AgTe$_2$Se [I4/mmm, No. 139]; r2SCAN+rVV10; Bader volume averaged over Ag sites 20.4 Å³; Bader volume averaged over Te sites 28.2 Å³; Bader volume averaged over Se sites 25.2 Å³
Pt$_2$RhAl [Cmmm, No. 65]; r2SCAN; ⟨q$_{Bader}$⟩(Pt) -0.99 e; ⟨q$_{Bader}$⟩(Rh) -0.11 e; ⟨q$_{Bader}$⟩(Al) 2.09 e
Y$_2$VNi$_9$ [P4/mmm, No. 123]; r2SCAN; ω$_p$ 2.69 eV; rms Fermi velocity ⟨v_F²⟩^(1/2) 3.44 ×10⁵ m/s; product of electrical resistivity ρ and carrier mean free path λ 27.9 ×10⁻¹⁶ Ω m²; minimum plasma frequency 2.44 eV; largest principal plasma frequency 2.81 eV; ρλ product along the best axis 24.7 ×10⁻¹⁶ Ω m²
InHfNbO6 [P-31c]; r2SCAN; hole eff. mass (ab plane) 7.7 mₑ; m$_h$* (∥ c) 1.2 mₑ
Cu$_4$Ag [Pmmn, No. 59]; r2SCAN; Cu 3d orbital occupancy per atom 9.8; mean energy of the filled copper 3d states measured from the Fermi level -2.94 eV; Ag 4d orbital occupancy per atom 9.9; mean energy of the filled silver 4d states measured from the Fermi level -5.01 eV
Ca2IrGa3 [R-3m]; r2SCAN; first-neighbor distance r(Ir–Ga) 2.70 Å; first-neighbor distance r(Ca–Ga) 3.13 Å
Cs$_4$PbSn$_3$Cl$_{12}$ [Im$\bar{3}$m, No. 229]; r2SCAN shifted to the HSE06 gap with spin–orbit coupling; linear absorption coefficient (direct transitions, 589 nm) 6.3 per μm; theoretical maximum power conversion efficiency of a 0.5 μm thick solar cell from direct absorption 23.6 %
BaGe$_5$ [Imma, No. 74]; r2SCAN; orbital-resolved DOS at E$_F$ for Ba 5d (eV⁻¹ per Ba atom) 0.20; orbital-resolved DOS at E$_F$ for Ge 4s (eV⁻¹ per Ge atom) 0.054; orbital-resolved DOS at E$_F$ for Ge 4p (eV⁻¹ per Ge atom) 0.17
Sc2Pt9Zn [P4/mmm]; r2SCAN (remark: metallic, and in good metals electrons carry most of the heat); B/G ratio 2.47; P-wave velocity V$_P$ 4.48 km s⁻¹; shear wave velocity 2.30 km s⁻¹; v$_m$ 2.57 km s⁻¹; Debye characteristic temperature 308 K; amorphous limit of the lattice thermal conductivity 0.81 W/(m K)
Ta$_2$GeC [P6$_3$/mmc, No. 194]; MACE-MPA-0 (machine-learned potential) (remark: without LO-TO splitting); highest phonon wavenumber at q = 0 (without LO–TO splitting) 571 cm-1
ScZrRh$_2$ [Fm$\bar{3}$m, No. 225]; SG4; cell volume per atom 16.8 Å³ per atom
Cd3HgTe4 [Amm2], Se substituting for Te (next to 4 Cd), 1 in 16; LDA (remark: doubtful: it includes the strain energy of another functional's geometry); substitution energy -0.29 eV
Hf$_{16}$N$_{15}$ [Im$\bar{3}$m, No. 229]; r2SCAN; hyperbolic bandwidth 0.00 eV; C* value in CIELAB colour space 6; CIELAB lightness 89; red–green coordinate a* -1; yellowness (b*) 6; minimum principal-axis plasma energy ħω_p,min 4.84 eV
CsNb(PO$_4$)$_2$ [C2/m, No. 12]; r2SCAN; formation energy from the elements -2.62 eV atom⁻¹
tetragonal ZrO$_2$ (101)/cubic NiAl (111) interface; r2SCAN+rVV10 (remark: this method missed its lab check); film-normal component of the film material's bulk static dielectric tensor 49.9; bulk ε$_∞$,zz of the film material (z along the film normal) 5.11
Tl$_2$WCl$_8$ [C2/m, No. 12]; HSE06; computed bandgap energy 0.39 eV
Ti2ON2 [P1]; HSE06; computed bandgap energy 2.14 eV
B3 beryllium telluride, +0.5% uniaxial strain along [001]; r2SCAN; average κ$_L$ at 300 K 77.62 W/(m K); lattice thermal conductivity κ$_⊥$ (normal to c) at 300 K 77.96 W/(m K); κ$_L$ along the c axis at 300 K 76.94 W/(m K); Tr(κ$_L$)/3 at 300 K with zero isotopic mass variance 154.5 W/(m K)
In0.8125Ga0.1875As0.4375Sb0.5625/AlSb on GaSb(110); HSE06 with spin–orbit coupling; CBM of AlSb relative to In$_{0.8125}$Ga$_{0.1875}$As$_{0.4375}$Sb$_{0.5625}$ 0.960 eV; computed band gap of AlSb 1.433 eV
cubic perovskite barium titanate; r2SCAN+D4; formation energy from the elements -3.46 eV atom⁻¹ [experiment: BaTiO3 (P4mm): formation enthalpy = -1647 kJ/mol (298 K)]
BiMn(BO$_3$)$_2$ [P$\bar{1}$, No. 2]; r2SCAN+U; largest magnetic moment from the spin density integrated over an atomic sphere 3.41 Bohr magnetons
SrZnAsF [P4/nmm, No. 129], (102) surface plane, ZnF-terminated, with As beneath; r2SCAN; change in distance of the outermost Zn atoms from the slab midplane on relaxation -0.30 Å; change in distance of the outermost F atoms from the slab midplane on relaxation -0.03 Å
emplectite (BiCuS$_2$), electrons as charge carriers; HSE06 with spin–orbit coupling; (S²σ/τ)_max at T = 300 K 22 ×10¹⁰ W/(m K² s); (S²σ/τ)_max at T = 600 K 49 ×10¹⁰ W/(m K² s); (S²σ/τ)_max at T = 900 K 69 ×10¹⁰ W/(m K² s)
chalcopyrite GaAlAs2 [I-42d]; r2SCAN; square root of the c-axis mean-square displacement (MSD) of Ga at 298 K 0.090 Å; Ga RMS displacement ⊥ c at 298 K 0.091 Å; square root of the c-axis mean-square displacement (MSD) of Al at 298 K 0.090 Å; Al RMS displacement ⊥ c at 298 K 0.090 Å; square root of the c-axis mean-square displacement (MSD) of As at 298 K 0.083 Å; As RMS displacement ⊥ c at 298 K 0.084 Å
Y$_3$CTe [Cmcm, No. 63]; r2SCAN; cell volume per atom 23.5 Å³ per atom
Ba3(VO)2(PO4)4 [P-1], interstitial O, in equilibrium with the phases into which the crystal would decompose; r2SCAN with HSE06 band edges; formation energy E$_f$ of the defect with charge +2 for a Fermi level at the top of the valence band 1.02 eV; formation energy E$_f$ of the defect with charge +1 for a Fermi level at the top of the valence band 1.34 eV; formation energy E$_f$ of the defect with charge 0 for a Fermi level at the top of the valence band 2.73 eV; formation energy E$_f$ of the defect with charge -1 for a Fermi level at the top of the valence band 5.38 eV; formation energy E$_f$ of the defect with charge -2 for a Fermi level at the top of the valence band 7.33 eV
Y$_2$Ge$_2$O$_7$ (yttrium pyrogermanate) [C2/m, No. 12]; CHGNet 0.3.0+D3(BJ) (machine-learned potential); cell volume per atom 14.3 Å³ per atom [experiment: Y2Ge2O7 (P43212): volume = 13.01 Å³/atom (295 K, diffraction)]
MnInAl2 [I4/mmm]; LDA; net magnetic moment μ 0.57 μB per atom
InGaZnO$_4$ (IGZO) [P2/m, No. 10], missing Zn atom (VZn), an ordered alloy; HSE06 (remark: shallow levels aren't counted); minimum stable defect charge q -2 e
La$_2$AlSn$_8$ [P4/mmm, No. 123]; r2SCAN; orbital-resolved DOS at E$_F$ for La 5d (eV⁻¹ per La atom) 0.48; orbital-resolved DOS at E$_F$ for La 4f (eV⁻¹ per La atom) 0.18; orbital-resolved DOS at E$_F$ for Al 3p (eV⁻¹ per Al atom) 0.16; orbital-resolved DOS at E$_F$ for Sn 5s (eV⁻¹ per Sn atom) 0.073; orbital-resolved DOS at E$_F$ for Sn 5p (eV⁻¹ per Sn atom) 0.42
Ni$_2$Cu [C2/c, No. 15]; WC; DOS within ~0.2 eV of E$_F$ 1.571 states/eV per atom; spin polarization P close to the Fermi level -75.04 %; maximum spin magnetic moment on a single atom 0.469 Bohr magnetons
cubic Nb$_3$Pt (110)/cubic InSb (110) interface; r2SCAN+rVV10; minimum distance across the interface d$_{min}$ 2.71 Å; interface dipole -0.327 eV